Task: estimate the PET-OMAD-S+D3(BJ) (machine-learned potential) result for titanium mercury chloride (Ti2HgCl4) (No. 12) (pressure: 1.5 GPa).
Answer: frequency of the lowest Γ-point optical mode (negative values denote imaginary frequencies) 20.44 1/cm

Q: What does DFT (PBEsol) give for Ge3Pb2Si (No. 8)?
A: The frequency of the lowest Γ-point optical mode (negative values denote imaginary frequencies) is 36.80 1/cm.

Task: estimate the DFT-LDA result for indium gold antimonide (InAuSb2) (No. 25) (remark: doubtful: the cells may differ in a second way, such as a distortion that only some of them made, so their differences needn't come from the stated change).
Answer: frequency of the lowest Γ-point optical mode (negative values denote imaginary frequencies) 40.57 1/cm

Task: estimate the DFT (PBEsol) result for the Ta-W compound TaW5 (No. 65) (-2.4% strain applied along the [001] axis).
Answer: frequency of the lowest Γ-point optical mode (negative values denote imaginary frequencies) 148.2 1/cm

Q: What does r2SCAN meta-GGA give for Ru2Pt3Ag (P4/mmm)?
A: The frequency of the lowest Γ-point optical mode (negative values denote imaginary frequencies) is 61.42 1/cm.

Task: estimate the PET-OMat-S (machine-learned potential) result for GePbSi3 (No. 160) (using the SnGeSi3 cell parameters).
Answer: frequency of the lowest Γ-point optical mode (negative values denote imaginary frequencies) 23.08 1/cm

Task: estimate the r2SCAN+D3(BJ) result for CdPSeS2 (C2/m).
Answer: frequency of the lowest Γ-point optical mode (negative values denote imaginary frequencies) 26.15 1/cm

Q: What does HSEsol give for AsCu3Se4 (No. 215)?
A: The frequency of the lowest Γ-point optical mode (negative values denote imaginary frequencies) is 58.44 1/cm.

Q: What does r2SCAN+rVV10 give for Bi2GeS4 (No. 166) (pressure: 1.5 GPa)?
A: The frequency of the lowest Γ-point optical mode (negative values denote imaginary frequencies) is -28.45 1/cm.

Q: What does PET-OMat-S+D3(BJ) (machine-learned potential) give for F3Na3O3W (No. 146)?
A: The frequency of the lowest Γ-point optical mode (negative values denote imaginary frequencies) is 126.7 1/cm.

Q: What does HSE06 hybrid DFT give for LaLuV2O8 (I-4m2) (on the lattice of LuInV2O8)?
A: The frequency of the lowest Γ-point optical mode (negative values denote imaginary frequencies) is -119.0 1/cm.

Q: What does r2SCAN meta-GGA give for cesium magnesium lead sulfide (Cs2MgPbS4) (No. 121)?
A: The frequency of the lowest Γ-point optical mode (negative values denote imaginary frequencies) is 44.17 1/cm.

Q: What does DFT (PBEsol) give for CsH2I4K (No. 97)?
A: The frequency of the lowest Γ-point optical mode (negative values denote imaginary frequencies) is 19.74 1/cm.

Task: estimate the r2SCAN meta-GGA result for Ca4Cl5Sb (No. 71).
Answer: frequency of the lowest Γ-point optical mode (negative values denote imaginary frequencies) 45.60 1/cm, ε∞ (isotropic average) 3.877 and mean long-wavelength refractive index 1.969

Q: What does r2SCAN+D3(BJ) give for gray arsenic (No. 166) (+2.4% (0001) biaxial strain, out-of-plane dimension fixed)?
A: The frequency of the lowest Γ-point optical mode (negative values denote imaginary frequencies) is 172.6 1/cm.

Task: estimate the r2SCAN meta-GGA result for niobium iron antimonide half-Heusler (-3% (001) biaxial strain).
Answer: frequency of the lowest Γ-point optical mode (negative values denote imaginary frequencies) 192.1 1/cm, lattice thermal conductivity (κxx + κyy + κzz)/3 at 300 K 34.87 W/m·K, lattice thermal conductivity perpendicular to the c axis at 300 K 36.90 W/m·K, κph ∥ c at 300 K 30.80 W/m·K and isotropic average of the lattice thermal conductivity tensor at 300 K in the absence of isotopic disorder 35.26 W/m·K
When unstrained NbFeSb (F-43m) is measured, the thermal conductivity is 17 W/(m K) (polycrystal, 295 K) and the thermal conductivity is 17.3 W/(m K) (polycrystal, 99% dense, 295 K, less the electrons' part, laser flash).

Task: estimate the MACE-MPA-0 (machine-learned potential) result for magnesium tantalum selenide (MgTa2Se6) (No. 44).
Answer: frequency of the lowest Γ-point optical mode (negative values denote imaginary frequencies) 28.75 1/cm

Q: What does SevenNet-0 (machine-learned potential) give for the Sc-W-Ru compound Sc3WRu4 (No. 123)?
A: The frequency of the lowest Γ-point optical mode (negative values denote imaginary frequencies) is 48.98 1/cm.

Q: What does HSE06 hybrid DFT give for scandium sulfide (Sc3S2) (No. 166) (+2.25% shear deformation between [11-20] and [0001])?
A: The frequency of the lowest Γ-point optical mode (negative values denote imaginary frequencies) is 135.2 1/cm.

Q: What does r2SCAN meta-GGA give for the Ni-Au compound Ni4Au (No. 166) (pressure: 8 GPa)?
A: The frequency of the lowest Γ-point optical mode (negative values denote imaginary frequencies) is 59.63 1/cm.

Q: What does PET-OMat-S (machine-learned potential) give for the Ir-Co compound Ir3Co2 (No. 65)?
A: The frequency of the lowest Γ-point optical mode (negative values denote imaginary frequencies) is 99.14 1/cm.

Q: What does r2SCAN meta-GGA give for Ge5Se5SnTe (No. 156) (pressure: 1.5 GPa)?
A: The frequency of the lowest Γ-point optical mode (negative values denote imaginary frequencies) is 33.60 1/cm.

Q: What does HISS give for TiOs2Si (Fm-3m)?
A: The frequency of the lowest Γ-point optical mode (negative values denote imaginary frequencies) is 219.3 1/cm.

Q: What does HSE06 hybrid DFT give for the Ti-Au-Zn compound TiAuZn2 (No. 225)?
A: The frequency of the lowest Γ-point optical mode (negative values denote imaginary frequencies) is 118.4 1/cm.